| compound | symmetry | case | observed | theory | remark | result |
|---|---|---|---|---|---|---|
| B1 HfN | - | +1.2% axial strain in the [111] direction | unstrained HfN (Fm-3m): volume = 11.53 Å³/atom (diffraction) | WC | - | V/N 11.5 Å³/atom |
| LaY₂Pt | #63 | - | - | r²SCAN | - | net spin moment μ_S from a spin-orbit calculation 1.05 μB per formula unit |
| RbCrUO₆(NO₃) | #14 | - | - | r²SCAN | - | minimum N–O interatomic distance 1.21 Å; minimum Cr–O interatomic distance 1.58 Å; minimum U–O interatomic distance 1.78 Å; minimum Rb–O interatomic distance 2.87 Å |
| Ba₂SrBi₂ | #36 | - | - | HSE06 + spin-orbit coupling | - | intrinsic Seebeck coefficient along the a axis at 600 K -423 uV/K; intrinsic Seebeck coefficient along the a axis at 900 K -339 uV/K; thermoelectric power of the undoped crystal parallel to the b axis at 600 K -654 uV/K; thermoelectric power of the undoped crystal parallel to the b axis at 900 K -480 uV/K; Seebeck tensor component S_cc at 900 K without doping -164 uV/K |
| PbPa₂O₆ | #164 | - | - | r²SCAN | - | electron density-of-states effective mass 35 mₑ; effective density of states in the conduction band at 300 K 5.3e+21 per cm³; E_CB2 − E_CB1 0.00 eV; m_h 2.0 mₑ; m_h* (DOS) 2.9 mₑ; N_V (300 K) 1.2e+20 per cm³ |
| M'-YTaO₄ | - | Ta_Y center | - | r2SCAN with HSE06 band edges | - | number of unpaired electrons (q = +2) 0.00; number of unpaired electrons (q = +1) 1; number of unpaired electrons (q = 0) 2; number of unpaired electrons (q = -1) 1; number of unpaired electrons (q = -2) 0.00; number of unpaired electrons (q = -3) 1 |
| SrLaAg₂ | #38 | - | - | r²SCAN | - | average atomic basin volume of strontium from Bader analysis 21.6 Å³; average atomic basin volume of lanthanum from Bader analysis 28.5 Å³; average atomic basin volume of silver from Bader analysis 34.7 Å³ |
| C34H44 | P-1 | - | - | r2SCAN+rVV10 | - | hull distance 78 meV/atom; cohesion energy 4.78 eV per atom; crystal density 1.19 g/cc |
| ordered Mo₁.₅W₁.₅Si | #155 | (1,1) superlattice | - | r2SCAN+D3(BJ)-ATM+SOC | - | V/N 14.6 Å³/atom |
| CaScIr | #129 | - | - | r²SCAN | - | size of the Sc NMR quadrupolar coupling C_Q 3.56 MHz; Sc NQR frequency ν_NQR (highest line) 0.763 MHz |
| Sr₂Ag₃Al₄Sn | #115 | - | - | r²SCAN | - | real part of the dielectric function at 633 nm -2.7; absorptive part ε_2 of the complex permittivity for 633 nm light 23 |
| Cu₂NiO₄ | #88 | - | - | r2SCAN+U | - | max. atomic-sphere spin moment m_s 1.70 μB |
| RuCu2Al3 | P4/mmm | - | - | r²SCAN | - | width of the hyperbolic frequency range 0.00 eV; average interband ε₂ between 800 and 2500 nm 27 |
| LiBaSb | #194 | - | volume = 31.22 Å³/atom (293 K, diffraction) | HSE06 | - | V/N 31.8 Å³/atom |
| SrRhSn | #129 | neutral V_Sn center, 24-atom cell, chemical potentials of the pure elements | - | r²SCAN | - | energy of formation 2.81 eV |
| AuCuSb | #216 | in the unit cell of AuSnSb | - | MS-B86bl | - | mean density of states in a window of roughly ±0.2 eV centred on E_F 0.425 states/eV per atom; mean Fermi speed 7.850 10⁵ m/s |
| HoAl3(BO3)4 | R32 | N on O's site, site 9e at 0.59 0 0.5 | - | r2SCAN with HSE06 band edges | further charges may be stable | zero-phonon line energy E_ZPL for capture of an electron by the defect with charge 0 4.63 eV; relaxation energy E_rel (electron capture, initial charge 0) 1.46 eV; mean phonon energy E_ph for capture of an electron by the 0 charge state 96 meV; classical CC-diagram barrier to nonradiative electron trapping by a defect of charge 0 1.72 eV; peak photon energy emitted if electron capture by the 0 charge state is radiative 3.17 eV; emission linewidth at 300 K for electron capture by the 0 charge state 0.90 eV |
| ordered Mg₀.₂₅Cd₀.₇₅Te | #38 | Li_Mg center | - | r2SCAN+rVV10 with HSE06 band edges | - | trap level E_t − E_v (-/0) 0.07 eV; trap depth E_c − E_t (-/0) 1.85 eV |
| Ta4WRu3 | I4/mmm | - | - | r²SCAN | - | mean density of states in a window of roughly ±0.4 eV centred on E_F 0.813 states/eV per atom |
| ordered Cd₀.₅Zn₀.₅Te | #115 | - | - | r²SCAN | signs depend on the cell's orientation | SHG tensor component d31 -60.6 pm/V |
| Sc6Rh5 | Immm | - | - | r²SCAN | - | unscreened Drude plasma energy 3.71 eV; minimum unscreened plasma energy over polarizations 3.43 eV; first (lowest) plasmon energy 11.15 eV; plasmonic quality factor −ε_1/ε_2 at 633 nm 0.33; solar absorptance α_s (opaque) 43 %; visible transmittance T_vis at a film thickness of 10 nm 41 % |
| MgIn₃Sn₂ | #65 | - | - | r²SCAN | - | V/N 25.5 Å³/atom |
| Li2CdSiSe3Te | Cm | - | - | MS1 | - | V/N 25.6 Å³/atom |
| AgZn₆In | #25 | - | - | r²SCAN | - | Fermi-level density of states 0.25 per eV per atom |
| BiAl(PO₄)₂ | #12 | - | - | r²SCAN | - | size of the Al NMR quadrupolar coupling C_Q 10.3 MHz; Al NQR frequency ν_NQR (highest line) 3.09 MHz; main component V_zz of the EFG tensor at P -1.92 ×10²¹ V/m²; EFG asymmetry parameter η at the P site 0.27 |
| ordered ZnSe₀.₇₅S₀.₂₅ | #215 | - | - | r²SCAN | - | ΔE(VB1–VB2) 0.00 eV |
| K2AgAs3Se6 | P21/c | As vacancy, site 4e at 0.39 0.17 0.51 | - | HSE06 | - | trap level E_t − E_v (-/+) 0.93 eV; trap depth E_c − E_t (-/+) 1.21 eV; trap level E_t − E_v (3-/-) 1.53 eV; trap depth E_c − E_t (3-/-) 0.61 eV |
| Tl₂USnS₄ | #10 | - | - | r2SCAN+rVV10 | - | hole effective mass along the b axis 0.68 mₑ |
| V₆Mn₄CoPd | #139 | - | - | PBEsol | - | mean density of states in a window of roughly ±0.4 eV centred on E_F 0.898 states/eV per atom; spin polarization ratio near the Fermi energy 4.00 %; Voigt–Reuss–Hill shear modulus 88.91 GPa; Young's modulus (Voigt–Reuss–Hill average) 237.4 GPa; maximum zone-centre vibrational frequency of the computational cell 340.6 cm⁻¹; maximum local spin moment 0.938 μB |
| Ca₃AgGa | #63 | - | - | r²SCAN | - | main component V_zz of the EFG tensor at Ag 1.88 ×10²¹ V/m²; EFG asymmetry parameter η at the Ag site 0.17; main component V_zz of the EFG tensor at Ga -0.47 ×10²¹ V/m²; EFG asymmetry parameter η at the Ga site 0.24; size of the Ga NMR quadrupolar coupling C_Q 1.94 MHz; Ga NQR frequency ν_NQR (highest line) 0.981 MHz |
| In₂AlN₃ | #164 | - | - | PBEsol | - | lowest zone-centre optic mode frequency (negative when imaginary) 113.7 cm⁻¹; mean phonon thermal conductivity κ_ph at a temperature of 300 K 8.115 W/(m·K); phonon thermal conductivity κ_ph in the plane normal to c at 300 K 7.834 W/(m·K); c-axis κ_lat at 300 K 8.677 W/(m·K); κ_l,avg (300 K, no isotope scattering) 8.120 W/(m·K) |
| Sr₃Ga₄O₉ | #2 | Gaᵢ center | - | r2SCAN with HSE06 band edges | further charges may be stable | trap level E_t − E_v (+/3+) 2.45 eV; trap depth E_c − E_t (+/3+) 2.19 eV |